First-principles data

compound & symmetry & case & method & remark & result & measured \\
\hline
cobalt aluminum oxide & P4$_1$22, no. 91 & - & r²SCAN+U+rVV10 & - & D$_{calc}$ 4.48 g/cm3; formation energy with respect to competing phases 50 meV per atom & CoAl2O4 (cubic, Fd-3m): density 4.37 g/cm³ \\
Zr$_{18.18}$Al$_{18.18}$O$_{63.64}$ glass & - & tungsten atom occupying a zirconium site (WZr), site-averaged & hybrid DFT (HSE06) & this method failed its lab check; a learned potential made the glass & double donor level (2+/+) above E$_v$ 2.89 eV; double donor level (2+/+) below E$_c$ 2.38 eV; donor level (+/0) above E$_v$ 3.66 eV; donor level (+/0) below E$_c$ 1.62 eV; acceptor level (0/-) above E$_v$ 4.38 eV; acceptor level (0/-) below E$_c$ 0.89 eV & - \\
Y6C2PSe3 & C2/m & - & DFT (r2SCAN) & - & Re(ε) at 633 nm 8.7; imaginary part of the dielectric constant at a wavelength of 633 nm 5.6 & - \\
CuC2S2O6F6 & P-1 & (111) surface, ending in CS over OF, from the bulk band edges & hybrid DFT (HSE06) & - & surface IP 8.41 eV & - \\
Y3Ag4AlS8 & C2/m & - & r²SCAN+rVV10 & - & electron effective mass along [010] 0.30 mₑ; effective mass m$_n$* for electrons 7° away from the a axis 0.32 mₑ; electron effective mass along a direction 7° from the reciprocal axis c* 5.2 mₑ & - \\
NaLi$_2$Se$_9$ & Imm2, no. 44 & - & DFT (PBEsol) & - & volume per atom 22.5 A^3/atom & - \\
cubic GeTe(110) grown on rhombohedral Ba$_2$NF(10-14) & - & - & r²SCAN+rVV10 & - & work of separation per unit area 1.20 J m⁻²; shortest distance across the interface 1.87 angstrom; potential step due to the interface dipole 2.89 eV & - \\
CuMg$_{30}$TiO$_{32}$ & P4/mmm, no. 123 & - & r²SCAN+U & - & V$_{zz}$ at the Cu nucleus 4.29 ×10²¹ V/m²; EFG asymmetry (Cu) 0.00; modulus of the copper nuclear quadrupole coupling e²Qq/h 22.8 MHz; maximum copper nuclear quadrupole resonance (NQR) frequency 11.4 MHz; V$_{zz}$ at the Ti nucleus 1.35 ×10²¹ V/m²; EFG asymmetry (Ti) 0.00 & - \\
SbTeCl & - & neutral antimony vacancy (VSb) in a sheet, relative to the pure elements, supercell of 36 atoms & PET-OMat-S (machine-learned potential) & - & defect formation enthalpy ΔH$_f$ 1.64 eV & - \\
Sr$_3$Zn$_3$BiAs$_2$H$_3$ & R3, no. 146 & P = 5 GPa & DD-r²SCANH & - & theoretical energy band gap 2.00 eV & - \\
Au$_3$NbTe$_4$ & P-43m, no. 215 & -3% (110) biaxial strain, out-of-plane dimension fixed & DFT (PBEsol) & - & lowest Γ-point phonon frequency excluding acoustic modes (imaginary reported as negative) 33.82 1/cm & - \\
erbium metal & P6$_3$/mmc, no. 194 & - & optB88-vdW & - & volume per atom 29.9 A^3/atom & volume 30.64 Å³/atom (diffraction) \\
Hf$_4$GeSiC$_2$ & P-6m2, no. 187 & - & DFT (r2SCAN) & - & imaginary dielectric function ε$_2$ (interband only) at 3 eV 15; imaginary dielectric function ε$_2$ (interband only) at 5 eV 7.9 & - \\
Si$_2$(CN$_2$)N$_2$ & Aea2, no. 41 & silicon self-interstitial (Si$_{\mathrm{i}}$) & r²SCAN with HSE06 band edges & further charges may be stable & transition level (4+/2+) below E$_c$ 5.44 eV; transition level (2+/0) above E$_v$ 2.33 eV; transition level (2+/0) below E$_c$ 3.45 eV; acceptor level (0/-) above E$_v$ 3.24 eV; acceptor level (0/-) below E$_c$ 2.53 eV & - \\
La$_8$Cu$_7$AsO$_{24}$ & Pm-3m, no. 221 & - & r²SCAN+U & - & maximum local moment m$_{max}$ 0.80 Bohr magnetons; magnetic polarization J 0.00 T; abs(P(E$_F$)) 85 % & - \\
moganite-type AlPO4 & P2/c & - & hybrid DFT (HSE06) & - & optical dielectric constant 2.29; RI 1.51; refractive index anisotropy (Δn) 0.012; sub-gap reflectivity R 0.042; electronic polarizability volume 5.53 Å³ per formula unit & AlPO4 (P3221): electronic permittivity 2.32 (in the basal plane, optical value quoted from Weber's handbook); AlPO4 (berlinite): refractive index 1.529 (at 589 nm, single tabulated index) \\
NaLiYScSeS$_3$ & R3m, no. 160 & - & DFT (r2SCAN) & - & D$_{calc}$ 3.21 g/cm3; formation energy with respect to competing phases 51 meV per atom; cohesive energy per atom 4.77 eV atom⁻¹ & - \\
Ca$_3$Ni$_7$Ga$_2$ & R-3m, no. 166 & - & DFT (r2SCAN) & - & imaginary dielectric function ε$_2$ (interband only) at 0.5 eV 99; imaginary dielectric function ε$_2$ (interband only) at 0.75 eV 62; imaginary dielectric function ε$_2$ (interband only) at 1 eV 48; imaginary dielectric function ε$_2$ (interband only) at 1.25 eV 32; imaginary dielectric function ε$_2$ (interband only) at 1.5 eV 21; imaginary dielectric function ε$_2$ (interband only) at 2 eV 15 & - \\
SrGeCl$_6$ & Fm-3m, no. 225 & - & hybrid DFT (HSE06) & - & ΔH$_f$ -1.37 eV atom⁻¹ & - \\
Si & P21/m & (010) surface, 9.6 Å film, hydrogen-capped & DFT (PBEsol) & - & surface IP 4.97 eV & - \\
Co$_2$Pt$_2$Ni$_3$ & R-3m, no. 166 & -2.4% [1-100] uniaxial strain & DFT (r2SCAN) & - & volume per atom 12.2 A^3/atom & - \\
CuInS2 & Pnma & - & hybrid DFT (HSE06) & - & theoretical energy band gap 1.29 eV & CuInS2 (I-42d): band gap 1.55 eV (bulk) \\
CsHgF$_5$ & Imma, no. 74 & - & DFT (r2SCAN) & - & density of states at the Fermi level 0.42 per eV per atom & - \\
Fm-3m PaAs(100) on F-43m BeTe(100) & - & - & r²SCAN+rVV10 & this method failed a lab check: work of separation & work of separation per unit area 1.57 J m⁻² & - \\
Be$_5$Te$_3$Se$_2$ & I-4m2, no. 119 & beryllium self-interstitial (Be$_{\mathrm{i}}$) & r²SCAN with HSE06 band edges & further charges may be stable & zero-phonon line energy E$_{ZPL}$ for capture of an electron by the defect with charge +2 1.35 eV; relaxation energy for electron capture in charge state +2 0.55 eV; luminescence band maximum for radiative capture of an electron by the defect with charge +2 0.81 eV; PL FWHM (300 K, electron capture, initial charge +2) 0.40 eV & - \\
AgMnO2 & Cmcm & - & r²SCAN+U & - & band gap pressure coefficient -24.7 meV/GPa; theoretical change in band gap per unit volumetric strain 2.74 eV; theoretical dE_g^dir/d ln V 2.93 eV; normalized volume derivative of the magnetic moment, (V/M)(dM/dV) 0.21; bulk modulus 111 GPa & - \\
Pd$_5$ZnAl$_2$ & I4/mmm, no. 139 & - & DFT (r2SCAN) & - & imaginary dielectric function ε$_2$ (interband only) at 0.5 eV 29; imaginary dielectric function ε$_2$ (interband only) at 0.75 eV 19; imaginary dielectric function ε$_2$ (interband only) at 1 eV 26; imaginary dielectric function ε$_2$ (interband only) at 1.25 eV 27; imaginary dielectric function ε$_2$ (interband only) at 1.5 eV 18; imaginary dielectric function ε$_2$ (interband only) at 2 eV 14 & - \\
α-bismuth(III) selenide & - & Bi_Se + Se_Bi antisite pair, charge: 0 & r²SCAN+rVV10 & - & formation energy of a close antisite pair 2.26 eV & - \\
Sr2RhAl & R3m & - & DFT (r2SCAN) & - & Debye temperature from elastic constants 159.1 K & - \\
Mg(BF$_4$)F & C2/c, no. 15 & (010) slab, outermost layer 2 F, subsurface B & DFT (r2SCAN) & - & surface energy per unit area 0.40 J m⁻² & - \\
Bi$_2$NiPtO$_6$ & R3, no. 146 & at a temperature of 600 K & r²SCAN+U & - & lattice thermal conductivity along the a axis within a single 100 nm grain 1.9 W/m·K; b-axis κ$_{ph}$ within one 100 nm crystallite 1.9 W/m·K; intragranular κ$_{lat}$ along the c axis (grain size 100 nm) 1.9 W/m·K & - \\
CaPdGa & P-62m, no. 189 & - & DFT (r2SCAN) & - & V$_{zz}$ at the Ca nucleus -1.27 ×10²¹ V/m²; EFG asymmetry (Ca) 0.92; modulus of the calcium nuclear quadrupole coupling e²Qq/h 1.25 MHz; maximum calcium nuclear quadrupole resonance (NQR) frequency 0.243 MHz; V$_{zz}$ at the Ga nucleus -2.60 ×10²¹ V/m²; EFG asymmetry (Ga) 0.94 & - \\